First-principles data

CaSeO3 in P21/c; DFT-r2SCAN; convex hull distance ΔE_hull 0.0 meV per atom; cohesive energy (E_coh) 4.66 eV per atom; crystallographic density Dx 3.91 g cm⁻³
ordered Zr₀.₇₅Ti₀.₂₅O₂ in No. 121; DFT-r2SCAN; n-type DOS effective mass 6.3 m₀; 300 K effective density of conduction-band states NC 4e+20 per cm³; ΔE to next CB 0.15 eV; hole effective mass 2.3 m₀; effective hole mass for density of states calculations 3.8 m₀; Nv at room temperature 1.9e+20 per cm³
vanadium molybdenum boride VMo₅B₄ in No. 83; r2SCAN with the coupling to phonons; Sommerfeld coefficient γ (r2SCAN, SOC-corrected where applicable) 16.18 mJ/(mol K²)
Bi₃(O₂)(PO₄)₃ in No. 5; DFT-r2SCAN; crystallographic density Dx 5.60 g cm⁻³
potassium niobium fluoride KNbF₆ in No. 132; DFT-r2SCAN; average partial charge on potassium by Bader partitioning 0.93 e; average partial charge on niobium by Bader partitioning 3.17 e; average partial charge on fluorine by Bader partitioning -0.68 e
Ba₇H₁₂I₂ in No. 174; r2SCAN shifted to the HSE06 gap; n∞ 1.99; high-frequency dielectric constant 3.96; n(589 nm) 2.06; static electronic birefringence 0.014; birefringence (λ = 589 nm) 0.021; Abbe's number 19
CaAl4S7 in Pmn21, Al on S's site, site 4b at 0.24 0.82 0.35; r2SCAN with HSE06 band edges (remark: further charges may be stable); (3+/+) level relative to the valence band maximum 1.92 eV; (3+/+) level's depth below the conduction band minimum 2.60 eV; (+/−) level relative to the valence band maximum 2.81 eV; (+/−) level's depth below the conduction band minimum 1.71 eV; (−/2−) level relative to the valence band maximum 3.98 eV; (−/2−) level's depth below the conduction band minimum 0.53 eV
Sr₃SiP₄ in No. 62; DFT-r2SCAN; n-type DOS effective mass 3.3 m₀; 300 K effective density of conduction-band states NC 1.5e+20 per cm³; ΔE to next CB 0.00 eV; hole effective mass 0.67 m₀; effective hole mass for density of states calculations 1.6 m₀; Nv at room temperature 5.2e+19 per cm³
Cu2CdSnS4 in Pmn21, Dy on Cd's site, in the growth that favours it most; r2SCAN with HSE06 band edges; E_form (EF at midgap) 0.92 eV
Gd₂Ge₂O₇ in No. 12; DFT-r2SCAN; single-crystal elastic constant C46 23.3 GPa
indium chromium vanadium chloride InCrVCl₆ in No. 149; r2SCAN+U+rVV10; Bader volume averaged over In sites 31.1 Å³; Bader volume averaged over Cr sites 9.2 Å³; Bader volume averaged over V sites 11.2 Å³; Bader volume averaged over Cl sites 29.4 Å³
calcium oxide CaO₂ in No. 139; r2SCANh; high-frequency dielectric constant 3.07; minimum optical phonon frequency at q = 0 -59 cm-1; maximum zone-center phonon frequency with LO-TO splitting 954 cm-1
Fm-3m Cu(111) on P-3m1 SnSe2(0001); r2SCAN+rVV10; shortest nearest-neighbour distance across the interface 2.33 Å; interface dipole -0.375 eV
strontium platinum nitride Sr₂PtN₂ in No. 139, at 300 K; DFT-r2SCAN; phonon frequency at which cumulative κ_lat reaches 50% of the total 67 cm-1; phonon frequency at which cumulative κ_lat reaches 90% of the total 133 cm-1
RhCoPt₂ intermetallic in No. 166, (101̄0) face, 7.8 Å film; DFT-r2SCAN (remark: doubtful); surface energy per unit area 2.1 J m-2
Zn₂AlNO₂ in No. 36, (100) face, 9.5 Å film; DFT-HSE06; surface electron affinity (EA) 2.9 eV
SrCaTi₂Ge₂O₁₀ in No. 4; DFT-r2SCAN; calculated Eg (direct) 3.44 eV
diamond cubic Si, (100) face; r2SCAN+rVV10; surface electron affinity (semilocal DFT) 4.44 eV; surface ionisation potential from a semi-local functional 5.17 eV [observed: surface electron affinity 3.83 eV ((100) face, angle-resolved UPS), surface ionisation energy 5.3 eV (diamond, single crystal, (100) face, clean 2x1 reconstructed surface)]
SrAg4Au2 in Cmmm; DFT-r2SCAN; formation enthalpy -0.3 eV per atom
cesium zinc scandium sulfide CsZnScS₃ in No. 63; r2SCAN+rVV10; effective mass of electrons 1.10 m₀
yttrium tungsten oxide Y₂W₂O₉ in No. 2; r2SCAN + SOC; r²SCAN bandgap including SOC 3.42 eV
lithium magnesium palladium oxide Li₃Mg₂PdO₆ in No. 12; DFT-r2SCAN; plasma energy ħω_p 1.37 eV; rms band velocity at the Fermi level 1.47 ×10⁵ m/s; product of resistivity and mean free path 40.0 ×10⁻¹⁶ Ω m²; minimum plasma frequency 1.21 eV; Drude plasma energy (maximum over directions) 1.48 eV; product of bulk resistivity and mean free path (ρ0λ) along the optimal axis 35.2 ×10⁻¹⁶ Ω m²
silver copper palladium chloride Ag₂CuPdCl₆ in No. 1; r2SCAN+rVV10; convex hull distance ΔE_hull 44 meV per atom; cohesive energy (E_coh) 2.96 eV per atom; crystallographic density Dx 4.45 g cm⁻³
SrLaAu intermetallic in No. 63; DFT-r2SCAN; imaginary dielectric function ε2 (interband only) at 3 eV 5.4; imaginary dielectric function ε2 (interband only) at 5 eV 4.1
K₃ClBr₂ in No. 164, at 1.5 GPa; DFT-PBEsol; low-frequency dielectric constant 5
K₂HfTe₂Cl in No. 194; r2SCAN+rVV10; lowest of the three principal plasma energies 0.08 eV; median-to-maximum ratio of the plasma frequencies along the three principal axes 1; solar absorptance αs (flat surface) 73 %; T_vis (daylight, 200 nm thick film) 7 %; −ε′/ε″ (555 nm) 0.00; 555 nm reflectivity 20 %
Ba₃Mg intermetallic in No. 123; DFT-r2SCAN; single-crystal elastic constant C11 20.1 GPa; single-crystal elastic constant C12 5.1 GPa; single-crystal elastic constant C13 7.1 GPa; single-crystal elastic constant C33 17.3 GPa; single-crystal elastic constant C44 8.8 GPa; single-crystal elastic constant C66 7.0 GPa
CdInAsS in No. 160; r2SCAN+rVV10; lattice vibrational free energy at 50 K 28 meV per atom; lattice vibrational free energy at 100 K 22 meV per atom; lattice vibrational free energy at 298 K -35 meV per atom; lattice vibrational free energy at 600 K -183 meV per atom; lattice vibrational free energy at 1000 K -438 meV per atom
ZnGa₆SiN₈ in No. 111; r2SCAN+D3(BJ)-ATM; atomic volume 11 A^3/atom
yttrium americium titanium oxide YAm₃Ti₄O₁₂ in No. 1; r2SCAN+U; Y-4d N(EF) per eV per Y atom 0.003; Am-6d N(EF) per eV per Am atom 0.006; Am-5f N(EF) per eV per Am atom 0.34; Ti-3d N(EF) per eV per Ti atom 0.046; O-2p N(EF) per eV per O atom 0.005
ordered Hg₀.₅Cd₀.₅Te in No. 160, (011̄8) face; r2SCAN+rVV10; surface energy per unit area 0.3 J m-2
V₇W intermetallic in No. 139; DFT-PBEsol; wavenumber of the lowest-lying optical phonon at the Brillouin zone centre (negative if imaginary) 136.1 cm-1